r2SCAN predicts that ZnMg3Se4 (I-42m, tetragonal) (remark: without LO-TO splitting) has a highest phonon wavenumber at q = 0 (without LO–TO splitting) of 309 1/cm.

r2SCAN with HSE06 band edges gives Co_Zr in ZrMg6O8 (Fm-3m, cubic) (in the growth environment that most promotes this defect) (remark: The perfect crystal gains by a distortion that a defect or a carrier set off in another calculation, so it is probably unstable at 0 K, and these numbers are for the undistorted form; Its formation energy is below zero at every Fermi level, so either the crystal takes up this defect in bulk, or a competing phase that would limit it isn't listed) an energy of formation for net charge +1 with the electron chemical potential at the VBM of -2.61 eV, an energy of formation for net charge 0 with the electron chemical potential at the VBM of -1.62 eV, an energy of formation for net charge -1 with the electron chemical potential at the VBM of 0.89 eV, an energy of formation for net charge -2 with the electron chemical potential at the VBM of 6.00 eV and an energy of formation for net charge -3 with the electron chemical potential at the VBM of 12.47 eV.

r2SCAN predicts that BiMg2O4 (Fd-3m) has a theoretical band-gap energy of 0.00 eV.

r2SCAN-L gives Na_Pt in pyrite-type platinum dinitride (1 out of 8) (remark: doubtful: it includes the strain energy of another functional's geometry) a substitutional energy of 1.55 eV.

MS-PBEl predicts that Ti4FeRh (P4/mmm) (-1.5% uniaxial strain along [110], other dimensions held) has an electronic density of states near the Fermi level (within about 0.2 eV) of 0.760 states/eV per atom, an E_strain of 3.824 meV per atom and a σ_uniaxial (tensile > 0) of -4.181 GPa.

r2SCAN gives Pd9Mn2Ta (P4/mmm, tetragonal) a fractional change in magnetic moment per fractional change in volume of 0.26 and a bulk modulus of 175 GPa.

r2SCAN gives LaNiCuSn2 (P4/nmm) a modulus of rigidity of 36.2 GPa, an elastic modulus of 96.2 GPa, a Poisson ratio (ν) of 0.33, a crystal density of 7.96 g/cm3 and a bulk modulus of 94.0 GPa.

r2SCAN predicts that TaAgCs2Se4 (Fddd, orthorhombic) (uniaxially strained by +2% along [010]) has a lowest zone-centre optic mode frequency (negative when imaginary) of 13.26 1/cm.

r2SCAN+rVV10 gives SnAu2K2S4 (P-1, triclinic) an E_f of -0.78 eV/atom.

r2SCAN gives Ga7NiLa2 (I41md, tetragonal) an imaginary dielectric function ε_2 (interband only) at 0.5 eV of 91, an imaginary dielectric function ε_2 (interband only) at 0.75 eV of 64, an imaginary dielectric function ε_2 (interband only) at 1 eV of 40, an imaginary dielectric function ε_2 (interband only) at 1.25 eV of 34, an imaginary dielectric function ε_2 (interband only) at 1.5 eV of 28 and an imaginary dielectric function ε_2 (interband only) at 2 eV of 25.

r2SCAN+U predicts that Li3Al2CrO6 (C2/m) has a total magnetic moment per atom of 0.00 μB/atom.

r2SCAN+rVV10 predicts that Mo2WO8 (P-3m1, trigonal) has a mean atomic volume of 15.1 A^3/atom.

LDA predicts that a two-dimensional structure of InGe6Te8 (R-3, rhombohedral) (number of layers: 2) has an electronic density of states near the Fermi level (within about 0.2 eV) of 0.541 states/eV per atom.

WC predicts that AlZn2AgLa4 (C2/m, monoclinic) (C2/m-ordered) (remark: doubtful: it includes the strain energy of another functional's geometry) has a ΔE relative to the R-3m configuration of 0.615 meV per atom.

HSE06 gives Tl2AgC2O6 (C2/m, monoclinic) a magnitude of the largest Ag magnetic moment within atomic spheres of 0.44 Bohr magnetons.

SOGGA11-X predicts that Tl4CdHgSi2S8 (P-42m) (remark: doubtful) has an imaginary part of the refractive index at 589 nm of 0.000.

HSE06 gives NaU(SO4)2·H2O (P3221, trigonal) a theoretical band-gap energy of 3.40 eV.

r2SCAN+rVV10 gives NpMnSr2Se5 (Cmc21, orthorhombic) a theoretical band-gap energy of 0.46 eV.

r2SCAN+rVV10 gives Cu2Ba2S3 (C2/m, monoclinic) a stiffness matrix element C11 of 66.6 GPa, a stiffness matrix element C12 of 37.2 GPa, a stiffness matrix element C13 of 35.5 GPa, a stiffness matrix element C22 of 123 GPa, a stiffness matrix element C23 of 24.9 GPa and a stiffness matrix element C33 of 79.4 GPa.

r2SCAN+rVV10 gives C20H23N3O6S2 (P1, triclinic) an energy above the convex hull of 264 meV per atom, an E_coh per atom of 4.75 eV/atom and a crystal density of 1.51 g/cm3.

r2SCAN gives the (010) surface of NbVSb4 (Cm) (5.4 Å film) an E_surf of 1.16 J m-2.

HSE06 + spin-orbit coupling predicts that free holes in TiBaGe2O7 (C2, monoclinic) has a S at carrier concentration 1e+18 cm⁻³ and T = 900 K of 799 uV/K, a S at carrier concentration 1e+19 cm⁻³ and T = 900 K of 601 uV/K, a S at carrier concentration 1e+20 cm⁻³ and T = 900 K of 404 uV/K and a S at carrier concentration 1e+21 cm⁻³ and T = 900 K of 213 uV/K.

strained cells' stresses (r2SCAN+rVV10) predicts that kochkarite (Bi4PbTe7) has a longitudinal (P-wave) modulus fed into AMSET of 57 GPa.

PET-MAD-S 1.6+D3(BJ) (machine-learned potential) gives RhKO2 (R-3m, rhombohedral) a mean phonon thermal conductivity κ_ph at a temperature of 300 K of 39.11 W m⁻¹ K⁻¹, a phonon thermal conductivity κ_ph in the plane normal to c at 300 K of 50.96 W m⁻¹ K⁻¹, a c-axis lattice thermal conductivity at 300 K of 15.40 W m⁻¹ K⁻¹ and an average κ_L at 300 K (isotopically pure) of 40.59 W m⁻¹ K⁻¹.

r2SCAN + spin-orbit coupling gives KLiTe (P4/nmm) a SO split-off energy of 0.76 eV, a SOC-induced valence-band spin splitting of 0.00 meV, a valence-band spin-splitting coefficient α of 0.00 eV Å, a spin-orbit-induced spin splitting in the conduction band of 0.00 meV and a conduction band spin splitting parameter α_c of 0.00 eV Å.

r2SCAN gives RuLaSbO6 (P312, trigonal) an electron effective mass m* of 6.60 m_0.

PET-MAD-S 1.6 (machine-learned potential) gives Mg3CdSTe3 (R3m, rhombohedral) an elastic constant C44 of 12.94 GPa, a Poisson's ratio (Voigt–Reuss–Hill average) of 0.340, a longitudinal sound velocity v_l (polycrystalline) of 3.876 km s⁻¹, a v_t (polycrystal) of 1.908 km s⁻¹ and a θ_D from the mean sound velocity of 202.9 K.

HSE06 gives CuHgPuO5 (C2/c) a theoretical min. direct gap of 2.40 eV.

r2SCAN+rVV10 gives InBi(001) [P4/nmm] deposited on W(100) [Im-3m] a work per unit area to separate the interface into two free surfaces of 3.00 J m-2, a closest atomic contact across the interface of 2.82 Å and a Φ(InBi) − Φ(W) of 0.304 eV.

LDA gives zinc-blende CdS (F-43m) (+3% uniaxial strain along [110]) an electron effective mass m* of 0.10 m_0. Measurements on unstrained CdS (P63mc) find an electron mass of 0.2 m_e (300 K).

r2SCAN gives In3Zn2Sr3 (Cmcm, orthorhombic) a spectral reflectance R(λ) at 450 nm of 50 %, a spectral reflectance R(λ) at 550 nm of 58 %, a spectral reflectance R(λ) at 633 nm of 57 % and a spectral reflectance R(λ) at 650 nm of 58 %.

DD-r2SCANH with spin-orbit coupling predicts that bismuth orthoniobate (P-1, triclinic) has a theoretical band-gap energy of 4.14 eV. In experiments on it, the optical gap is 3.36 eV (at an unstated temperature, by diffuse reflectance, on a polycrystal).